Calculated properties

formula	symmetry	measured	functional	remark	formation energy [eV/atom]
YCu4Al2	I4/mmm	-	WC	doubtful: it includes the strain energy of another functional's geometry	-0.3
GeV2O6	P42/mnm	-	r2SCAN	-	-2.3
TaNbNi2	P4/mmm	-	PBEsol	-	-0.2
BaPt3Si	P4mm	-	r2SCAN	-	-0.9
Mg2Si2AsP3	C2	-	r2SCAN	-	-0.5
Mg2Cd5Se7	R3m	-	PBEsol+D3(BJ)	doubtful: it includes the strain energy of another functional's geometry	-0.7
Cd3MnO4	I4/mmm	-	r²SCAN+U	-	-1.5
ZrNiRhIn	F-43m	-	r2SCAN	-	-0.6
perovskite GdVO3	-	-	r2SCAN	-	-3.3
Sr3TiPbO7	I4mm	-	PBEsol	-	-2.5
SrPbSn2O6	R3	-	r²SCAN+rVV10	-	-2.1
Ni3RhIr	P-1	-	r2SCAN	-	0.0
VSe2	F-43m	-	r²SCAN+rVV10	-	-0.8
La8CuSn2	C2/m	-	r2SCAN	-	-0.4
Li2Al2SeS3	C2	-	optB88-vdW	doubtful: it includes the strain energy of another functional's geometry	-1.4
Ba4Al3Ge	Pmm2	-	r2SCAN	-	-0.3
Sn3Bi2Sb6	R-3m	-	r²SCAN+rVV10	-	0.0
Mn4Co3Ni	P4/mmm	-	MACE-MPA-0 (machine-learned potential)	-	-0.1
Co3Ga5	P-4n2	-	r2SCAN	-	-0.1
V2AlC MAX phase	P63/mmc	formation enthalpy -188.3 kJ/mol (298 K, from measured equilibrium temperature)	r2SCAN	-	-0.6
Sc3ZnN	R-3c	-	optB88-vdW	doubtful: it includes the strain energy of another functional's geometry	-1.2
TlCeAuSe3	Cmcm	-	r²SCAN+rVV10	-	-1.1
Pd2In3Ga	Pn-3m	-	PBEsol	-	-0.4
Y8Si3PTe4	R-3m	-	r²SCAN+rVV10	-	-1.5